Calculated properties

According to DFT-r2SCAN, triclinic Cs₁₁Sb₃O₁₃ (space group P1, no. 1) has a crystal density of 4.26 g/cm^3, an energy above the convex hull of competing phases of 48 meV/atom and a cohesive energy E_c of 3.53 eV/atom. According to r²SCAN+rVV10, SiO₂-P₂O₅-Al₂O₃-GeO₂ glass (molar ratio 80:11.4:2.9:5.7) (remark: a learned potential made the glass) has a mass per unit volume of 2.371 g/cm^3, a Young's modulus E of 62.214 GPa, an average coordination number of the cations of 4.010, an average bond length of 1.617 Å and an energy of formation from the elements of -2.764 eV/atom. At the DFT-r2SCAN level, tetragonal LaIrC₂ (space group P4₁, no. 76) shows a crystal density of 9.649 g/cm^3, a ⟨d_NN⟩ of 1.907 Å, a lattice parameter a of 4.001 Å, a c of 15.27 Å and a mean Ir-site bond distance (CN = 4) of 2.101 Å. At the DFT-HSE06 level, CsLiCuAgBr4 (space group C2) shows a crystal density of 3.803 g/cm^3, a ⟨d_NN⟩ of 2.573 Å, a lattice parameter a of 10.80 Å, a lattice constant b of 9.322 Å, a c of 6.933 Å and an angle between the a and c axes of the conventional cell of 127.8 °. At the DFT-r2SCAN level, ScHf4N5 (space group R-3m) shows a crystal density of 11.93 g/cm^3, an energy above the convex hull of competing phases of 22 meV/atom, a cohesive energy E_c of 7.32 eV/atom and a N(E_F) of 0.28 per eV per atom. According to DFT-r2SCAN, tetragonal HfMn₂Ni₉ (space group I4/mmm, no. 139) (ordered, space group I4/mmm, 56% unlike pairs) has a crystal density of 9.657 g/cm^3, a ⟨d_NN⟩ of 2.505 Å, a lattice parameter a of 5.103 Å and a c of 21.57 Å. At the r²SCAN+U level, triclinic Mg₅O₂(AsO₄)₂ (space group P1̄, no. 2) (spin polarization neglected) shows a crystal density of 3.57 g/cm^3. According to r²SCAN+rVV10, orthorhombic MgCd₂Se₂S (space group Cmc2₁, no. 36) has a crystal density of 4.61 g/cm^3, an energy above the convex hull of competing phases of 42 meV/atom and a cohesive energy E_c of 3.17 eV/atom. According to DFT-r2SCAN, rhombohedral PdCdF₆ (space group R3̄, no. 148) has a crystal density of 5.114 g/cm^3, a ⟨d_NN⟩ of 1.955 Å, a lattice parameter a of 5.087 Å, a c of 14.46 Å and a mean Cd-site bond distance (CN = 6) of 2.228 Å. In experiments on it, the density is 5.07 g/cm³ (LiSbF6 type, direct density measurement) and a = 5.08, c = 14.39 Å (diffraction). At the r²SCAN+rVV10 level, monoclinic TlBiP₂Se₆ (space group P2₁/c, no. 14) shows a crystal density of 5.91 g/cm^3, an energy above the convex hull of competing phases of -21 meV/atom and a cohesive energy E_c of 3.13 eV/atom. According to rev-vdW-DF2, orthorhombic GeSe₂ (space group Ibam, no. 72) has a crystal density of 4.41 g/cm^3 and an energy above the convex hull of competing phases of 36 meV/atom. As measured, GeSe2 (orthorhombic) has a density of 4.345 g/cm³. According to DFT-r2SCAN, tetragonal Ca₂PtIn (space group P4/mmm, no. 123) has a crystal density of 6.669 g/cm^3, a ⟨d_NN⟩ of 3.095 Å, a lattice parameter a of 3.580 Å, a c of 7.579 Å and a mean Pt-site bond distance (CN = 8) of 3.022 Å. According to r²SCAN+rVV10, Al₀.₃₉B₀.₃₂Si₀.₂₉O₀.₆₇N₀.₆₅ glass (remark: a learned potential made the glass) has a mass per unit volume of 2.809 g/cm^3, a Young's modulus E of 163 GPa, an average coordination number of the cations of 3.86, an average bond length of 1.705 Å and an energy of formation from the elements of -1.97 eV/atom. At the DFT-r2SCAN level, amorphous Fe76B14Nb10 (remark: a learned potential made the glass) shows a volumetric mass density of 7.60 g/cm^3. According to DFT-r2SCAN, NiAs-type FeSb has a crystal density of 7.99 g/cm^3. In the lab, it shows a density of 8.05 g/cm³ (hexagonal, X-ray diffraction). At the a learned potential level, amorphous Si89Sc11 oxide shows a density (d) of 2.300 g/cm^3, an atomic density of 66.807 atoms/nm³ and an average coordination number of the cations of 4.097. At the r²SCAN+rVV10 level, Si₀.₆₉Ca₀.₃₁O₁.₄₅N₀.₁₆ glass (remark: a learned potential made the glass) shows a mass per unit volume of 2.704 g/cm^3, a Young's modulus E of 79.893 GPa, an average coordination number of the cations of 4.664, an average bond length of 1.951 Å and an energy of formation from the elements of -2.903 eV/atom. According to r²SCAN+rVV10, Al₂O₃-SiO₂-Y₂O₃ glass (molar ratio 42.9:49.6:7.5) (remark: a learned potential made the glass) has a volumetric mass density of 3.07 g/cm^3. According to r²SCAN+rVV10, Te₅₈Se₂₂As₁₀Ge₁₀ glass (remark: a learned potential made the glass) has a mass per unit volume of 5.185 g/cm^3, a Young's modulus E of 18.5 GPa, a mean coordination number ⟨r⟩ of 2.38, an average bond length of 2.624 Å and an energy of formation from the elements of 0.0258 eV/atom. According to r²SCAN+U, B-Ta₂O₅ (spin polarization neglected) has a crystal density of 8.75 g/cm^3. In the lab, Ta2O5 (phase not stated) shows a density of 7.93 g/cm³ (298 K). At the DFT-r2SCAN level, hafnon (HfSiO₄) shows a crystal density of 6.95 g/cm^3, an energy above the convex hull of competing phases of -40 meV/atom and a cohesive energy E_c of 7.18 eV/atom. In the lab, it shows a density of 7 g/cm³ (tetragonal, 298 K). According to DFT-r2SCAN, monoclinic Ge₂MoN₄ (space group P2₁/m, no. 11) has a crystal density of 6.16 g/cm^3, an energy above the convex hull of competing phases of 64 meV/atom, a cohesive energy E_c of 4.88 eV/atom and a N(E_F) of 0.11 per eV per atom. At the DFT-r2SCAN level, amorphous Ta65N35 (remark: a learned potential made the glass; some cells are partly ordered) shows a volumetric mass density of 14.6 g/cm^3. According to a learned potential, Si₀.₇₃Y₀.₂₇O₁.₂₄N₀.₄₁ glass has a density (d) of 3.328 g/cm^3, an atomic density of 75.872 atoms/nm³ and an average coordination number of the cations of 4.663.